DFT results

crystal, space group, case, theory, remark, result, measured
Sn5ZnO6, P-3m1, -, PBEsol, -, density 7.108 g/cm3; average nearest-neighbor distance 2.422 Å; a-axis length 3.369 Å; unit cell dimension c 17.94 Å; average distance from the Sn site to its 6 nearest neighbors 2.504 Å, -
Mo2NbReS8, -, two-dimensional structure, r2SCAN, -, E_vac − E_VBM 6.1 eV, -
famatinite Cu3SbS4, I-42m, under 8 GPa pressure, PBE, -, average volume per atom 18 Å3/atom, Cu3SbS4 (I-42m) at ambient pressure: volume = 19.49 Å³/atom (diffraction)
stishovite (SiO2), P42/mnm, -1% uniaxial strain along [110], PBEsol, without LO-TO splitting, highest optical phonon frequency at Γ 939 cm⁻¹, "unstrained SiO2 (rutile (stishovite), P42/mnm): highest zone-centre phonon = 967 cm⁻¹ (Raman scattering)"
LiAg2O4, P2/m, -, r2SCAN+rVV10, -, net magnetic moment μ 0.0 μ_B/atom, -
δ-TiH2, Fm-3m, at 2 GPa, PBEsol, -, average volume per atom 7 Å3/atom, TiH2 (Fm-3m) at ambient pressure: volume = 7.25 Å³/atom (diffraction)
In2AlP2As, I-4m2, -, PBEsol, -, formation energy -0.3 eV atom⁻¹, -
TaNbO5, Cc, -, r2SCAN+rVV10, -, calculated lowest direct bandgap 3.47 eV, -
zinc-blende silicon carbide, -, +1% uniaxial deformation along [110], Vashishta (force field), -, average volume per atom 10 Å3/atom, unstrained SiC (F-43m): volume = 10.35 Å³/atom (diffraction)
LiMnTe2, P3m1, -, r2SCAN, -, calculated Eg 0.0 eV, -
Co8H, R-3m, -, r2SCAN, -, density 8.80 g/cm3; E_coh 4.43 eV atom⁻¹; total density of states (TDOS) at EF 0.56 per eV per atom, -
hafnium carbodiimide (Hf(CN2)2), P2/m, -, r2SCAN+rVV10, -, formation energy -0.5 eV atom⁻¹, -
lithium zinc phosphide (LiZnP), P63mc, -, r2SCAN+rVV10, -, net magnetic moment μ 0.0 μ_B/atom, -
CsNa5Te3, P-3m1, -, r2SCAN+rVV10, -, average volume per atom 35 Å3/atom, -
vanadium(V) oxide (V2O5), Fdd2, -, r2SCAN, -, average volume per atom 18 Å3/atom, V2O5 (Pmmn): volume = 12.91 Å³/atom (diffraction)
CsCl-type ZrCu, -, "wavelength: 633, thickness: 10", PBE, -, smallest eigenvalue of the plasma frequency tensor 4.91 eV; energy of the lowest plasmon mode 13.02 eV; reflectance at 633 nm 59 %; localised surface plasmon Q factor (−ε1/ε2) for 633 nm light 0.44; L* value 78; CIELAB a* 1, -
La2NiRhO6, P21/m, -, r2SCAN+U, -, calculated lowest direct bandgap 0.24 eV, -
Cs2HfSeS2, Cmcm, -, the Bethe-Salpeter equation (on r2SCAN's bands), -, lowest singlet exciton binding energy from the Bethe–Salpeter equation 0.594 eV; energy of the first bright exciton relative to the lowest singlet exciton 0.000 meV; total oscillator strength density of the lowest-lying bright exciton 0.54 per nm³; lowest bright exciton oscillator strength for optimally polarised light 1.6 per nm³; singlet–triplet energy gap ΔEST 66.7 meV, -
AgVF6, R-3, -, HSE06, -, calculated lowest direct bandgap 2.21 eV, -
BaCaMg4Sb4, P-3m1, -, r2SCAN, -, calculated Eg 1.1 eV, -
CoNiSi2, Pmn21, "under biaxial strain of +2% in the (001) plane, other dimensions fixed", GFN1-xTB (tight binding), -, elastic strain energy 10.50 meV atom⁻¹; mean in-plane stress (negative in compression) 5.682 GPa, -
Na2MgNiF6, Pc, -, r2SCAN+U, -, calculated lowest direct bandgap 5.47 eV, -
PdBrCl, P-1, -, r2SCAN, -, density 4.49 g/cm3; energy relative to the most stable decomposition products 30 meV atom⁻¹; E_coh 2.76 eV atom⁻¹, -
ferroelectric lithium niobate, R3c, "(11-20)-oriented surface, 5.2 Å thick film", PBE, -, surface energy σ 0.7 J/m2, -